Q: What does r²SCAN+rVV10 give for monoclinic C10H12F2O2S in P21?
A: The S 3p orbital occupancy per atom is 2.8, the mean energy of the filled sulfur 3p states measured from the valence band edge is -4.66 eV, the F 2p orbital occupancy per atom is 5.2 and the mean energy of the filled fluorine 2p states measured from the valence band edge is -5.51 eV.

Q: What does r²SCAN give for orthorhombic Ir2RuW in Cmcm?
A: The stiffness coefficient c44 is 197 GPa, the stiffness coefficient c55 is 199 GPa and the stiffness coefficient c66 is 225 GPa.

Task: estimate the r²SCAN result for the (311) surface of C15 GdNi2.
Answer: vacuum work function 3.37 eV

Q: What does r²SCAN with HSE06 band edges give for F at the Se position (FSe) in tetragonal Li8N2Se in I41md (at the allowed chemical potentials that minimize its formation energy)?
A: The defect formation energy at the valence band maximum (q = +1) is -0.47 eV, the defect formation energy at the valence band maximum (q = 0) is 1.30 eV and the defect formation energy at the valence band maximum (q = -1) is 3.90 eV.

Q: What does r²SCAN+U give for monoclinic Ag3F6Mn in P21/c?
A: The principal component of the electric field gradient at the manganese site is -5.99 ×10²¹ V/m², the EFG asymmetry parameter η at the Mn site is 0.18, the magnitude of CQ(Mn) is 47.8 MHz and the highest ν_NQR(Mn) is 14.3 MHz.

Task: estimate the HSE result for Cl in an interstitial position (Cl_i) in InGaZnO4 glass (arithmetic mean over sites, Fermi level at EV, with respect to molecular Cl2) (remark: this method failed its lab check; a learned potential made the glass).
Answer: formation energy E^f[X^q] at q = +1 -0.25 eV, formation energy E^f[X^q] at q = 0 1.70 eV and formation energy E^f[X^q] at q = -1 2.87 eV

Task: estimate the HSE result for cubic BaGe2O12Sr3Ti2 in Pn-3m.
Answer: net spin moment 0.00 μB per atom

Q: What does r²SCAN give for monoclinic Pd5Sb2Se2 in C2/m?
A: The spectral width of the hyperbolic regime is 0.00 eV and the mean ε2 over 800–2500 nm (interband only, no Drude term) is 52.

Task: estimate the r²SCAN result for orthorhombic O7SeTe2 in Pmn21.
Answer: bulk modulus K 28 GPa

Task: estimate the r²SCAN result for hexagonal FePZr in P-62m.
Answer: ρ × λ (worst axis) 68.3 ×10⁻¹⁶ Ω m²

Task: estimate the r²SCAN+U result for orthorhombic O8PaRuV2 in Cmmm.
Answer: magnitude of the spin contribution to the ruthenium magnetic moment in the presence of SOC 0.61 μB and magnitude of the spin contribution to the vanadium magnetic moment in the presence of SOC 0.82 μB

Q: What does HSE06+SOC give for holes in In2(CN2)3 in R-3c?
A: The highest power factor normalised by the relaxation time at room temperature is 18 ×10¹⁰ W/(m K² s), the highest power factor normalised by the relaxation time at 600 K is 30 ×10¹⁰ W/(m K² s) and the highest power factor normalised by the relaxation time at 900 K is 35 ×10¹⁰ W/(m K² s).

Q: What does HSE give for triclinic CaH4O8P2 in P-1?
A: The calculated minimum direct energy gap is 7.02 eV and the calculated band gap including spin-orbit coupling is 7.02 eV.

Task: estimate the r²SCAN result for hexagonal Au2Ga2In in P63/mmc.
Answer: ħω_p (intraband, unscreened) 6.59 eV, lowest of the three principal unscreened plasma energies 5.07 eV, lowest plasmon energy ħω_pl 10.89 eV, −Re(ε)/Im(ε) at a wavelength of 633 nm 0.20, solar absorptance αs (opaque) 27 % and visible light transmittance of a 10 nm film 12 %

Q: What does r²SCAN+SOC give for orthorhombic F4H2O2Zn3 in Pnnm?
A: The valence-band spin splitting Δv is 0.00 meV, the valence-band spin-splitting strength αv is 0.00 eV Å, the spin splitting of the conduction band is 0.00 meV and the spin-splitting parameter α of the conduction band is 0.00 eV Å.

Q: What does r²SCAN+rVV10 give for CsYbGaS3 in Cmcm?
A: The Yb 5d partial density of states at the Fermi level per eV per Yb atom is 0.042, the Yb 4f partial density of states at the Fermi level per eV per Yb atom is 2.76, the Ga 4s partial density of states at the Fermi level per eV per Ga atom is 0.14, the Ga 4p partial density of states at the Fermi level per eV per Ga atom is 0.090 and the S 3p partial density of states at the Fermi level per eV per S atom is 0.048.

Task: estimate the r²SCAN+rVV10 result for the (10-10) surface of hexagonal As3Ca5 in P63/mcm (Ca termination above Ca and As).
Answer: vacuum work function 2.70 eV

Task: estimate the PET-MAD-S 1.6 (machine-learned potential) result for cubic SnTi3 in Pm-3m (under uniaxial strain of +0.5% in the [111] direction).
Answer: lowest zone-center optical phonon frequency (negative if imaginary) 170.2 cm-1

Task: estimate the r²SCAN+U shifted to the HSE06 gap result for cubic CrF6Lu in Fm-3m.
Answer: direct optical absorption onset E_onset at 10 μm⁻¹ 7.02 eV, optical absorption coefficient for vertical transitions at a wavelength of 589 nm 0.00 per μm and η_max of an ideal 0.5 μm thick solar cell (direct transitions only) 0.0 %

Task: estimate the vdW-DF2 result for rock-salt CrN (remark: in the listed cell's axes, as a mean over any domains of the calculated Pmmn structure).
Answer: elastic stiffness constant C11 456 GPa, elastic stiffness constant C12 98.5 GPa, elastic stiffness constant C13 98.5 GPa, elastic stiffness constant C33 456 GPa, elastic stiffness constant C44 124 GPa and elastic stiffness constant C66 124 GPa
In experiments on CrN (Fm-3m), the C11 is 540 GPa (film, X-ray diffraction strain analysis of a polycrystalline coating).

Q: What does GGA-PBEsol give for CaMnO2 in Pmmn (2 + 2 superlattice)?
A: The volume per atom is 12.1 Å³/atom.

Task: estimate the r²SCAN+rVV10 result for wadeite-type HfO9Rb2Si3.
Answer: net spin moment 0.00 μB per atom

Q: What does r²SCAN give for monoclinic Cu2Pd8V in C2/m?
A: The volume per atom is 14.2 Å³/atom.

Task: estimate the r²SCAN+rVV10 shifted to the HSE06 gap result for orthorhombic AlSb3Sr3 in Cmce.
Answer: static refractive index n(0) 3.04, ε∞ 9.25, n at 589 nm 3.74, static electronic birefringence 0.110, Δn at 589 nm 0.194 and direct optical absorption onset E_onset at 1 μm⁻¹ 1.47 eV